First-principles data

α-AgGaO2 [R-3m] by GGA-PBEsol -> min. optical phonon freq. at Γ (imag. as negative) 84.14 cm^-1, direction-averaged lattice contribution to the thermal conductivity at 300 K 24.02 W m-1 K-1, lattice thermal conductivity perpendicular to the c axis at 300 K 20.24 W m-1 K-1, lattice contribution to the c-axis thermal conductivity at 300 K 31.57 W m-1 K-1, κ_l,avg (300 K, no isotope scattering) 24.35 W m-1 K-1
Ni3Pt deposited on a-HfO2 by r²SCAN (remark: a learned potential made the glass) -> vacuum work function of the separated metal slab 4.52 eV, rigid work of separation 1.91 J/m²
MgWO4(001) [P2/c, monoclinic], top layer O, then O and MgW, from the bulk band edges by r²SCAN -> E_vac − E_VBM 7.90 eV
Al2P4S13 [P-1, triclinic] by r2SCAN+rVV10 -> monolayer thickness between outermost atomic centers 3.13 Å, layer-to-layer distance in the crystal 5.77 Å, minimum interatomic separation between neighbouring layers 3.44 Å
icosahedral boron arsenide (B6As) by r²SCAN -> compression modulus 191 GPa [measured: bulk modulus 150 GPa (powder, 300 K, synchrotron X-ray diffraction in a diamond anvil cell)]
LaRu2Ga2 [I4/mmm, tetragonal] by r²SCAN -> C11 115 GPa, C12 114 GPa, C13 91.6 GPa, C33 142 GPa, C44 12.1 GPa, C66 64.2 GPa
Ca2ZrRh3 [Cmmm] by r²SCAN -> shear modulus G 39.9 GPa, elastic modulus 105 GPa, Poisson ratio (ν) 0.32, D_calc 7.02 g/cm^3, bulk modulus B 96.1 GPa, universal anisotropy index A^U 0.02
SrCuNiP2 [F222], F222 order by optB88-vdW (remark: doubtful: it includes the strain energy of another functional's geometry) -> formation energy from the elements -0.72 eV per atom
MgNb2O6 [P42/mnm, tetragonal], p-type carriers by r2SCAN + spin-orbit coupling -> thermopower S with 1e+18 carriers/cm³ at 600 K 667 uV/K, thermopower S with 1e+19 carriers/cm³ at 600 K 469 uV/K, thermopower S with 1e+20 carriers/cm³ at 600 K 274 uV/K, thermopower S with 1e+21 carriers/cm³ at 600 K 105 uV/K
TiCuGaSi [P4/nmm] by r²SCAN -> average Ti Bader charge 1.31 e, average Cu Bader charge -0.31 e, average Ga Bader charge -0.32 e, average Si Bader charge -0.68 e
YAl3 [P63/mmc, hexagonal] by r²SCAN -> electronic DOS at the Fermi energy 0.25 per eV per atom
MgNiPdZn [F-43m, cubic] by r²SCAN -> free-carrier plasma frequency 6.52 eV, root mean square (RMS) electron velocity on the Fermi surface 6.93 ×10⁵ m/s, product of electrical resistivity ρ and carrier mean free path λ 9.36 ×10⁻¹⁶ Ω m², transport spin polarization 31 %
SrPd4Au2 [I4/mmm, tetragonal] by r²SCAN -> density of states at the Fermi level with spin-orbit coupling 0.32 per eV per atom
HgP2 [Pna21] by HSE06 + spin-orbit coupling -> intrinsic σ/τ along the a axis at 900 K 8e-05 ×10¹⁸ per Ω m s, undoped electrical conductivity over relaxation time along the b axis at 900 K 8.3e-05 ×10¹⁸ per Ω m s, σ_cc/τ at zero doping and T = 900 K 9.8e-05 ×10¹⁸ per Ω m s
PdPtSn2S8 [P-1, triclinic], biaxial ε_∥ = +1.2%, (100) plane by rVV10 -> min. optical phonon freq. at Γ (imag. as negative) 69.63 cm^-1
NbIr3 [P63/mmc, hexagonal] by r²SCAN -> phonon contribution to the basal-plane electrical resistivity at 300 K 9.903 micro-ohm cm, phonon-limited electrical resistivity ρ_c at 300 K 7.088 micro-ohm cm, electron-phonon coupling constant λ 0.229, electron mean free path λ (300 K) 17.69 nm